Computed values

## Ge₅C (I4̄m2)
DFT-PBE results
density of states within about 0.2 eV of the Fermi energy: 0.123 states/eV per atom

## rock salt CaO (Fm3̄m), under biaxial strain of +3.6% in the (001) plane
DFT-HSE06 results
theoretical band gap Eg: 5.04 eV
measured: unstrained CaO (NaCl type, Fm-3m): band gap 7.0 eV (approximate value)

## VPS (Immm)
DFT-PBE results
heat of formation: -0.66 eV per atom

## cesium copper palladium fluoride Cs₂CuPdF₆ (I4/mmm)
r²SCAN+rVV10 results
maximum local moment m_max: 1.28 μB
μ_0M_s: 0.00 T

## sodium copper chloride Na₂CuCl₄ (C2/m)
DFT-r2SCAN results
magnetic moment per atom: 0.00 μB per atom

## La₂CaGeCl₄ (P3̄m1)
r²SCAN+rVV10 results
crystallographic density Dx: 3.79 g cm⁻³
signed distance to the hull of all other phases (positive above): 30 meV per atom
cohesive energy: 4.78 eV per atom

## Cu₂Pb₃Si₂S₈ (C2)
r²SCAN+rVV10 results
crystallographic density Dx: 5.11 g cm⁻³
signed distance to the hull of all other phases (positive above): 76 meV per atom
cohesive energy: 4.03 eV per atom

## wurtzite BP (P63mc)
GFN1-xTB (tight binding) results
remark: without LO-TO splitting
ω_max(Γ): 789 1/cm
measured: BP (zinc blende, F-43m): highest zone-centre phonon 794 cm⁻¹ (300 K, Raman scattering)

## ordered Ga₀.₅Al₀.₅P (P4̄m2)
GLLB-SC results
mh* (harmonic average over directions): 0.317 m_0

## zinc-blende CdTe (F-43m)
GW (G0W0 from PBE) results
theoretical Eg^dir: 1.389 eV
measured: band gap 1.5 eV (sphalerite, at Γ)

## cubic perovskite MgCsF₃
DFT-PBEsol results
crystallographic density Dx: 4.867 g cm⁻³
average nearest-neighbor distance: 2.264 Å
a: 4.181 Å
mean distance d_avg of the 12 nearest atoms from the Cs site: 2.956 Å

## rhodium telluride Rh₃Te₂ (Cmcm)
DFT-r2SCAN results
crystallographic density Dx: 10.39 g cm⁻³
cohesive energy: 4.45 eV per atom
total DOS at the Fermi energy: 0.62 per eV per atom

## Y-Fe-Ir compound YFeIr (Imma)
DFT-r2SCAN results
maximum local moment m_max: 2.91 μB
μ_0M_s: 0.60 T
spin polarization ratio at the Fermi energy (absolute value): 30 %

## ordered Ge₁.₅Si₁.₅N₄ (P6̄), under biaxial strain of +0.75% in the (0001) plane
DFT-PBE results
remark: doubtful
mh* (harmonic average over directions): 3.134 m_0

## CrNaB₂O₅ (P1̄)
r²SCAN+U results
crystallographic density Dx: 3.20 g cm⁻³
signed distance to the hull of all other phases (positive above): 108 meV per atom

## yttrium telluride Y₂Te₃, 2D sheet
HSE06@PBE results
theoretical Eg^dir: 2.749 eV

## Ir-Cu-Al compound IrCuAl₂ (P4/mmm), lattice fixed to that of NiCuAl₂
PET-OMAD-S (machine-learned potential) results
remark: without LO-TO splitting
ω_max(Γ): 442 1/cm

## Mg9AgSi5 (I-4)
isotropic Eliashberg theory in r²SCAN results
superconducting critical temperature Tc from the isotropic Eliashberg equations: 0.0 K

## B2 AlCo, +2% axial strain in the [001] direction
optB88-vdW results
remark: doubtful
avg. Fermi velocity vF: 2.836 10⁵ m/s

## Pt₃B₁₂S₈ (011̄2) (R3̄m)
DFT-r2SCAN results
surface formation energy: 0.93 J/m²

## Y₂PCl₃ (P4/mmm), S substituting for P, on 1 of 4 sublattice sites
DFT-r2SCAN results
density of states within about 0.4 eV of the Fermi energy: 0.091 states/eV per atom

## γ-CuBr, at 1.5 gigapascals
GW (G0W0 from PBE) results
theoretical Eg^dir: 1.360 eV
measured: CuBr (cubic (Td), F-43m) at ambient pressure: band gap 3.08 eV (single crystal, direct)

## Ga₄B₆P₁₀O₄₀ (P4̄)
DFT-r2SCAN results
magnetic moment per atom: 0.00 μB per atom

## W2TaC3 (P-6m2)
DFT-r2SCAN results
bulk modulus B: 366 GPa